First-principles data

| compound | space group | case | functional | remark | highest phonon wavenumber at q = 0 (without LO–TO splitting) [cm-1] | experiment |
|---|---|---|---|---|---|---|
| rhombohedral Sb | R-3m | -1% biaxial strain in the (0001) plane | SevenNet-0 (machine-learned potential) | without LO-TO splitting | 140 | unstrained Sb (R-3m): highest zone-centre phonon 150.8 cm⁻¹ (single crystal, 290 K, femtosecond pump-probe reflectivity) |
| alpha-strontium metatantalate | - | - | r²SCAN | without LO-TO splitting | 911 | - |
| Ti2RuMo | P4/mmm | - | GGA-PBEsol | without LO-TO splitting | 330 | - |
| Janus SnSSe | P3m1 | - | SevenNet-l3i5+D3(BJ) (machine-learned potential) | without LO-TO splitting | 306 | - |
| TaMo2 | Fmmm | - | GGA-PBEsol | without LO-TO splitting | 244 | - |
| RbAlSi2Te6 | P1 | - | r2SCAN+rVV10 | without LO-TO splitting | 381 | - |
| ordered AlP0.5As0.5 | R3m | - | GGA-PBEsol | without LO-TO splitting | 439 | - |
| hcp yttrium | P63/mmc | +1.5% (0001) biaxial strain | GGA-PBEsol | without LO-TO splitting | 160 | - |